Calculated properties

Experimentally, VO(SO4) (P4/n) has a density of 3.36 g/cm³ (α, powder, X-ray density).
Task: estimate the r2SCAN meta-GGA result for α-vanadium(IV) oxide sulfate (P4/n).
Answer: ρ_calc 3.50 g/cm³, E_hull (compound itself excluded from the hull) 18 meV per atom and cohesive energy of the solid 5.03 eV per atom

Q: What does DFT (PBEsol) give for ZrHfC2 (P4/mmm)?
A: The formation energy from the elements is -0.98 eV per atom.

When unstrained NiB (Cmcm) is measured, the resistivity is 50 μΩ cm (298 K).
Task: estimate the DFT (PBEsol) result for CrB-type nickel monoboride (-2.4% biaxial strain parallel to (100), zero out-of-plane strain).
Answer: resistivity ρ at 300 K 8.2 μΩ-cm

Q: What does DFT (PBEsol) give for galena (lead(II) sulfide) (biaxial ε_∥ = +3%, (111) plane)?
A: The min. optical phonon freq. at Γ (imag. as negative) is 19.35 cm-1.

Q: What does r2SCAN meta-GGA give for CaLa₄Ti₄O₁₅ (P-3c1)?
A: The formation energy from the elements is -3.60 eV per atom.

Q: What does TPSS give for alpha-NaFeO2-type sodium indate (R-3m) (at the lattice parameters of CuInO₂)?
A: The electron band mass is 0.26 m₀.

Task: estimate the DFT (PBEsol) result for LiAgSb2 (P4/nmm).
Answer: calculated band-gap energy 0.00 eV

Q: What does r²SCAN+rVV10 give for tantalum tribromide (P-62m)?
A: The ρ_calc is 6.09 g/cm³, the E_hull (compound itself excluded from the hull) is 125 meV per atom and the cohesive energy of the solid is 4.10 eV per atom.

Q: What does DFT (PBEsol) give for CrW (Pm-3m)?
A: The N(E) within ~0.4 eV of E_F is 0.563 states/eV per atom, the Voigt–Reuss–Hill shear modulus is 137.4 GPa, the Young's modulus (Voigt–Reuss–Hill average) is 358.4 GPa, the maximum phonon frequency at Γ (simulation cell) is 306.4 cm-1, the enthalpy of mixing ΔH_mix with respect to pure Im-3m chromium and Im-3m tungsten is 31.22 meV per atom and the VRH Poisson's ratio is 0.304.

Q: What does HSE06 hybrid DFT give for Li₅BC₂ (R-3m)?
A: The calculated band-gap energy is 1.65 eV.

Q: What does r2SCAN meta-GGA give for Sc₃Hg₄C (P2₁/m)?
A: The formation energy from the elements is -0.39 eV per atom.

Task: estimate the r²SCAN+rVV10 result for LaAcAg2As4 (Cm).
Answer: calculated band-gap energy 0.00 eV

Task: estimate the r2SCAN meta-GGA result for NiAs-type NiTe (P63/mmc).
Answer: θ_D from elastic constants 256.2 K

Q: What does DFT-LDA give for O3-type sodium cobalt oxide?
A: The calculated band-gap energy is 0.83 eV.

Task: estimate the HSE with exchange set by host (25% Si, 33% Ge) result for Si, doped with 10^19.23 cm⁻³ B, grown at 1100 °C.
Answer: log10 of the hole concentration in cm⁻³ 19.23 and supersaturation Δμ -0.113 eV

Task: estimate the DFT (PBEsol) result for In₂AlP₂Sb (P3m1) (at the lattice parameters of Ga₂AlP₂Sb).
Answer: mean nearest-neighbour distance 2.402 Å and average In-site bond length (4 nearest neighbors) 2.536 Å

Q: What does r2SCAN meta-GGA give for Ga3AsS3 (Pmn21)?
A: The ρ_calc is 4.00 g/cm³, the E_hull (compound itself excluded from the hull) is 20 meV per atom and the cohesive energy of the solid is 3.58 eV per atom.

Task: estimate the AM05 result for HfSiC₂ (P3m1) (ε_[0001] = +1%, uniaxial).
Answer: hole effective mass m_h* harmonically averaged over directions 0.748 m₀, strain energy 0.582 meV per atom and uniaxial normal stress (compression negative) 1.502 GPa

Q: What does r²SCAN+rVV10 give for KSnBiAs2 (P3m1)?
A: The ρ_calc is 5.73 g/cm³, the E_hull (compound itself excluded from the hull) is 19 meV per atom and the cohesive energy of the solid is 2.93 eV per atom.

Task: estimate the r2SCAN meta-GGA result for Cs₂CaF₄ (I4/mmm).
Answer: r2SCAN high-frequency relative permittivity 2.24

Task: estimate the r2SCAN meta-GGA result for Ru₂CuNi (P3m1).
Answer: volume 12.5 A^3/atom

Q: What does r2SCAN meta-GGA give for VWN2 (P63/mmc) (no spin)?
A: The compression modulus is 345 GPa.

Task: estimate the SevenNet-0 (machine-learned potential) result for AgAu3 (P-3m1).
Answer: volume 18.1 A^3/atom

Task: estimate the r2SCAN meta-GGA result for lithium azide (R-3m).
Answer: volume 11.9 A^3/atom

In experiments on KLuS2 (R-3m), a = 3.949 Å (X-ray diffraction).
Task: estimate the DFT (PBEsol) result for potassium lutetium sulfide (R-3m).
Answer: unit-cell parameter a 3.912 Å, lattice constant c 21.73 Å, ρ_calc 4.810 g/cm³ and mean nearest-neighbour distance 2.797 Å

Q: What does HSEsol give for Tl₂MgSiTe₄ (I-42m)?
A: The calculated band-gap energy is 0.90 eV.

Q: What does r²SCAN+rVV10 give for NaCdSb (F-43m)?
A: The volume is 26.4 A^3/atom.

When unstrained Ta2O5 (phase not stated) is measured, the electronic permittivity is 4.8 and the refractive index is 2.28 (at 400 nm).
Task: estimate the DFT (PBE) result for tantala (Cmmm) (ε_[100] = -3%, uniaxial).
Answer: mean electronic dielectric constant ε_∞ 5.415 and long-wavelength index of refraction (isotropic average) 2.327

Q: What does HSE06 hybrid DFT give for potassium diiodoaurate (I-42m)?
A: The calculated band-gap energy is 3.03 eV.

Task: estimate the r2SCAN meta-GGA result for Li₃Ag₂H₂ (R-3m).
Answer: energy width ΔE of the transparent range above the lowest plasmon resonance 0.10 eV, energy width of the hyperbolic regime 1.56 eV, chroma √(a*² + b*²) 4, CIE 1976 lightness (L*) 84, color coordinate a* -1 and b* component in CIE L*a*b* color space 4

Task: estimate the HSE06 hybrid DFT result for BaMg2SbAs (C2/m).
Answer: calculated band-gap energy 1.47 eV

Q: What does r²SCAN+U give for BaV₂F₆ (P6₃/mmc)?
A: The ρ_calc is 4.02 g/cm³.